First-principles data

1. Eu2(CN2)Cl2 in C2/m, at 600 K: DFT (r2SCAN) κL,a 2.2 W/m·K, lattice thermal conductivity along the b axis 1.8 W/m·K, phonon thermal conductivity parallel to c 1.4 W/m·K
2. tetragonal Hf5Si4 in P41212, tetragonal, at a temperature of 600 K: DFT (r2SCAN) (remark: metallic, and in good metals electrons carry most of the heat; the lattice part leaves out scattering by electrons, so may be too high) lattice thermal conductivity 4.3 W/m·K, lattice thermal conductivity without isotope scattering 4.3 W/m·K, phonon thermal conductivity κph in grains of size 100 nm 2.6 W/m·K, lattice thermal diffusivity 1.9 mm²/s, isochoric heat capacity per unit volume 2.28 MJ/(m³ K), heat-capacity-weighted mean anharmonic linewidth relative to frequency (%) 1.5
3. antifluorite dipotassium selenide, at a temperature of 300 K: r²SCAN+rVV10 lattice thermal conductivity 3.6 W/m·K, lattice thermal conductivity without isotope scattering 3.7 W/m·K, phonon thermal conductivity κph in grains of size 100 nm 2.6 W/m·K, lattice thermal diffusivity 3.3 mm²/s, isochoric heat capacity per unit volume 1.09 MJ/(m³ K), heat-capacity-weighted mean anharmonic linewidth relative to frequency (%) 2.0
4. tetragonal BaSm2PtO5 in P4/mbm, tetragonal, at a temperature of 300 K: DFT (r2SCAN) κL,a 2.9 W/m·K, lattice thermal conductivity along the b axis 2.9 W/m·K, phonon thermal conductivity parallel to c 3.7 W/m·K
5. ordered Hf0.5Zr0.5O2 in P-1, triclinic, at a temperature of 300 K: DFT (r2SCAN) κL,a 9.9 W/m·K, lattice thermal conductivity along the b axis 11 W/m·K, phonon thermal conductivity parallel to c 8.9 W/m·K
6. hexagonal Sm3AgSiS7 in P63, hexagonal, at a temperature of 600 K: DFT (r2SCAN) lattice thermal conductivity 1.2 W/m·K, lattice thermal conductivity without isotope scattering 1.2 W/m·K, phonon thermal conductivity κph in grains of size 100 nm 1.0 W/m·K, lattice thermal diffusivity 0.62 mm²/s, isochoric heat capacity per unit volume 1.87 MJ/(m³ K), heat-capacity-weighted mean anharmonic linewidth relative to frequency (%) 4.7
7. monoclinic Li3Y(BO3)2 in P21/c, monoclinic, at a temperature of 600 K: DFT (r2SCAN) κL,a 2.3 W/m·K, lattice thermal conductivity along the b axis 1.7 W/m·K, phonon thermal conductivity parallel to c 1.9 W/m·K
8. triclinic MgIn2VO6 in P1, triclinic, at a temperature of 600 K: r²SCAN+U lattice thermal conductivity 3.7 W/m·K, lattice thermal conductivity without isotope scattering 3.7 W/m·K, phonon thermal conductivity κph in grains of size 100 nm 2.8 W/m·K, lattice thermal diffusivity 1.1 mm²/s, isochoric heat capacity per unit volume 3.43 MJ/(m³ K), heat-capacity-weighted mean anharmonic linewidth relative to frequency (%) 4.8
9. orthorhombic BaPtH4 in Immm, orthorhombic, at a temperature of 300 K: DFT (r2SCAN) lattice thermal conductivity 4.8 W/m·K, lattice thermal conductivity without isotope scattering 4.9 W/m·K, phonon thermal conductivity κph in grains of size 100 nm 3.8 W/m·K, lattice thermal diffusivity 3.2 mm²/s, isochoric heat capacity per unit volume 1.51 MJ/(m³ K)
10. monoclinic zinc tungsten oxide, at a temperature of 300 K: DFT (r2SCAN) κL,a 4.2 W/m·K, lattice thermal conductivity along the b axis 2.6 W/m·K, phonon thermal conductivity parallel to c 6.3 W/m·K [lab value: thermal conductivity 3.17 W/(m K) (along b, 300 K, steady-state longitudinal heat flow), thermal conductivity 4.54 W/(m K) (along c, 300 K, steady-state longitudinal heat flow)]
11. tetragonal MnCr2F8 in I-42m, tetragonal, at a temperature of 600 K: r²SCAN+U κL,a 3.0 W/m·K, lattice thermal conductivity along the b axis 3.0 W/m·K, phonon thermal conductivity parallel to c 1.6 W/m·K
12. tetragonal SrAc2H4S2 in I4/mmm, tetragonal, at a temperature of 300 K: DFT (r2SCAN) κL,a 9.8 W/m·K, lattice thermal conductivity along the b axis 9.8 W/m·K, phonon thermal conductivity parallel to c 4.9 W/m·K